With PET-OMAD-S (machine-learned potential), we obtain for ordered Ga<sub>0.5</sub>In<sub>0.5</sub>N [P-4m2, #115] a lowest Γ-point phonon frequency excluding acoustic modes (imaginary reported as negative) of 140.2 cm⁻¹, an average linear thermal expansion coefficient at 300 K of 4.437 ppm/°C, a macroscopic Grüneisen parameter at 300 K of 0.860, a constant-pressure heat capacity (Cp) at 300 K of 37.94 J/(mol K) and an entropy S at T = 298.15 K of 40.24 J/(mol K).

With DFT (PBEsol), we obtain for Ba1 Ga1 Ge1 H1 [P3m1, #156] a lowest Γ-point phonon frequency excluding acoustic modes (imaginary reported as negative) of 104.7 cm⁻¹, an average linear thermal expansion coefficient at 300 K of 13.42 ppm/°C, a linear thermal expansivity normal to the c-axis at 300 K of 10.76 ppm/°C, a linear expansion coefficient α<sub>∥c</sub> at 300 K of 18.74 ppm/°C, a macroscopic Grüneisen parameter at 300 K of 1.206 and a constant-pressure heat capacity (Cp) at 300 K of 78.72 J/(mol K).

Calculations on Al2 Cu1 Rh1 [P4/mmm, #123] with DFT (PBEsol) yield a lowest Γ-point phonon frequency excluding acoustic modes (imaginary reported as negative) of 134.7 cm⁻¹, an average linear thermal expansion coefficient at 300 K of 12.38 ppm/°C, a macroscopic Grüneisen parameter at 300 K of 2.126, a constant-pressure heat capacity (Cp) at 300 K of 93.44 J/(mol K) and an entropy S at T = 298.15 K of 113.20 J/(mol K).

Calculations on Cd2ZnS3 [Imm2] with PET-OMAD-S (machine-learned potential) yield a lowest Γ-point phonon frequency excluding acoustic modes (imaginary reported as negative) of 52.87 cm⁻¹, an average linear thermal expansion coefficient at 300 K of 5.077 ppm/°C, a macroscopic Grüneisen parameter at 300 K of 0.587, a constant-pressure heat capacity (Cp) at 300 K of 138.18 J/(mol K) and an entropy S at T = 298.15 K of 204.30 J/(mol K).

With PET-OMAD-S (machine-learned potential), we obtain for half-Heusler TiIrSb [F-43m, #216] a lowest Γ-point phonon frequency excluding acoustic modes (imaginary reported as negative) of 181.1 cm⁻¹, an average linear thermal expansion coefficient at 300 K of 2.362 ppm/°C, a macroscopic Grüneisen parameter at 300 K of 0.577, a constant-pressure heat capacity (Cp) at 300 K of 70.38 J/(mol K) and an entropy S at T = 298.15 K of 100.20 J/(mol K).

With DFT (PBEsol), we obtain for B1 In1 P2 [R3m, #160] a lowest Γ-point phonon frequency excluding acoustic modes (imaginary reported as negative) of 81.14 cm⁻¹, an average linear thermal expansion coefficient at 300 K of 5.025 ppm/°C, a linear thermal expansivity normal to the c-axis at 300 K of 5.040 ppm/°C, a linear expansion coefficient α<sub>∥c</sub> at 300 K of 4.995 ppm/°C, a macroscopic Grüneisen parameter at 300 K of 0.643 and a constant-pressure heat capacity (Cp) at 300 K of 82.20 J/(mol K).

Calculations on ScAg4 [I4/m] with DFT (PBEsol) yield a lowest Γ-point phonon frequency excluding acoustic modes (imaginary reported as negative) of 108.4 cm⁻¹, an average linear thermal expansion coefficient at 300 K of 15.18 ppm/°C, a macroscopic Grüneisen parameter at 300 K of 2.187, a constant-pressure heat capacity (Cp) at 300 K of 124.90 J/(mol K) and an entropy S at T = 298.15 K of 192.45 J/(mol K).

Calculations on wurtzite magnesium sulfide (MgS) [P6<sub>3</sub>mc, #186] with PET-OMAD-S (machine-learned potential) yield a lowest Γ-point phonon frequency excluding acoustic modes (imaginary reported as negative) of 79.17 cm⁻¹, an average linear thermal expansion coefficient at 300 K of 8.111 ppm/°C, a macroscopic Grüneisen parameter at 300 K of 0.822, a constant-pressure heat capacity (Cp) at 300 K of 44.34 J/(mol K) and an entropy S at T = 298.15 K of 53.58 J/(mol K). In the lab, MgS (Fm-3m) shows a heat capacity of 45.6 J/(mol K) (298.15 K, evaluated compilation) and a standard entropy of 50.33 J/(mol K) (298.15 K). In the lab, MgS (cubic, Fm-3m) shows a linear thermal expansion coefficient of 14.6 10⁻⁶/K.

With DFT (PBEsol), we obtain for half-Heusler MgCuSn a lowest Γ-point phonon frequency excluding acoustic modes (imaginary reported as negative) of 163.0 cm⁻¹, an average linear thermal expansion coefficient at 300 K of 15.50 ppm/°C, a macroscopic Grüneisen parameter at 300 K of 1.646, a constant-pressure heat capacity (Cp) at 300 K of 73.23 J/(mol K) and an entropy S at T = 298.15 K of 103.65 J/(mol K).

Calculations on Ag1 Al3 [I4/mmm, #139] with PET-OMAD-S (machine-learned potential) yield a lowest Γ-point phonon frequency excluding acoustic modes (imaginary reported as negative) of 110.8 cm⁻¹, an average linear thermal expansion coefficient at 300 K of 26.16 ppm/°C, a linear thermal expansivity normal to the c-axis at 300 K of 31.00 ppm/°C, a linear expansion coefficient α<sub>∥c</sub> at 300 K of 16.49 ppm/°C, a macroscopic Grüneisen parameter at 300 K of 2.785 and a constant-pressure heat capacity (Cp) at 300 K of 99.72 J/(mol K).

Calculations on fluorite-type PtSn<sub>2</sub> with DFT (PBEsol) yield a lowest Γ-point phonon frequency excluding acoustic modes (imaginary reported as negative) of 131.3 cm⁻¹, an average linear thermal expansion coefficient at 300 K of 11.49 ppm/°C, a macroscopic Grüneisen parameter at 300 K of 2.040, a constant-pressure heat capacity (Cp) at 300 K of 75.12 J/(mol K) and an entropy S at T = 298.15 K of 128.49 J/(mol K).

With PET-OMAD-S (machine-learned potential), we obtain for Ag2 Sc1 [I4/mmm, #139] a lowest Γ-point phonon frequency excluding acoustic modes (imaginary reported as negative) of 129.3 cm⁻¹, an average linear thermal expansion coefficient at 300 K of 13.48 ppm/°C, a linear thermal expansivity normal to the c-axis at 300 K of 12.16 ppm/°C, a linear expansion coefficient α<sub>∥c</sub> at 300 K of 16.12 ppm/°C, a macroscopic Grüneisen parameter at 300 K of 1.793 and a constant-pressure heat capacity (Cp) at 300 K of 73.26 J/(mol K).

Calculations on Li2MgPb [Fm-3m] with PET-OMAD-S (machine-learned potential) yield a lowest Γ-point phonon frequency excluding acoustic modes (imaginary reported as negative) of 116.7 cm⁻¹, an average linear thermal expansion coefficient at 300 K of 45.01 ppm/°C, a macroscopic Grüneisen parameter at 300 K of 1.983, a constant-pressure heat capacity (Cp) at 300 K of 98.28 J/(mol K) and an entropy S at T = 298.15 K of 138.40 J/(mol K).

Calculations on chalcopyrite zinc germanium phosphide (ZnGeP2) with DFT (PBEsol) yield a lowest Γ-point phonon frequency excluding acoustic modes (imaginary reported as negative) of 92.66 cm⁻¹, an average linear thermal expansion coefficient at 300 K of 5.316 ppm/°C, a macroscopic Grüneisen parameter at 300 K of 0.720, a constant-pressure heat capacity (Cp) at 300 K of 87.88 J/(mol K) and an entropy S at T = 298.15 K of 107.56 J/(mol K). Measurements on ZnGeP2 (I-42d) find a linear thermal expansion coefficient of 7.8 10⁻⁶/K (tetragonal, single crystal, along a), a heat capacity of 92.8 J/(mol K) (single crystal) and a standard entropy of 121.4 J/(mol K).

Calculations on Ga3AlP4 [P3m1] with DFT (PBEsol) yield a lowest Γ-point phonon frequency excluding acoustic modes (imaginary reported as negative) of 61.08 cm⁻¹, an average linear thermal expansion coefficient at 300 K of 4.182 ppm/°C, a linear thermal expansivity normal to the c-axis at 300 K of 4.211 ppm/°C, a linear expansion coefficient α<sub>∥c</sub> at 300 K of 4.122 ppm/°C, a macroscopic Grüneisen parameter at 300 K of 0.602 and a constant-pressure heat capacity (Cp) at 300 K of 172.72 J/(mol K).

With DFT (PBEsol), we obtain for YGa2 [P6/mmm] a lowest Γ-point phonon frequency excluding acoustic modes (imaginary reported as negative) of 44.28 cm⁻¹, an average linear thermal expansion coefficient at 300 K of 12.95 ppm/°C, a linear thermal expansivity normal to the c-axis at 300 K of 11.62 ppm/°C, a linear expansion coefficient α<sub>∥c</sub> at 300 K of 15.62 ppm/°C, a macroscopic Grüneisen parameter at 300 K of 1.509 and a constant-pressure heat capacity (Cp) at 300 K of 73.35 J/(mol K).